Simulation summary

HSE06 run on triclinic HgGa₂Se₃Te [P1] finished: theoretical widest gap near the Fermi level = 1.623 eV, theoretical gap between filled and empty levels = 1.623 eV
HSE06 run on cubic CrSbSe [P2₁3], neutral Se_Cr, 24-atom simulation cell finished: theoretical widest gap near the Fermi level = 0.588 eV, theoretical gap between filled and empty levels = 0.000 eV, net spin moment of the cell = 22 μB, largest spin moment on one atom = 3.452 μB
HSE06 run on modified spinel Mg₂SiO₄, Pb_Si, site fraction 1/8 finished: theoretical widest gap near the Fermi level = 4.082 eV, theoretical gap between filled and empty levels = 4.082 eV [measured: undoped Mg2SiO4 (Pnma): optical gap = 8.4 eV (optical absorption and reflectivity)]
HSE06 run on ZrO2 [C2/m] finished: theoretical widest gap near the Fermi level = 5.732 eV, theoretical gap between filled and empty levels = 5.732 eV [measured: ZrO2 (P21/c): band gap = 5.5 eV]
GW (G0W0 from r2SCAN) run on orthorhombic AsOF [Pna2₁], neutral v_O, 24-atom simulation cell finished: theoretical widest gap near the Fermi level = 5.194 eV, theoretical gap between filled and empty levels = 5.194 eV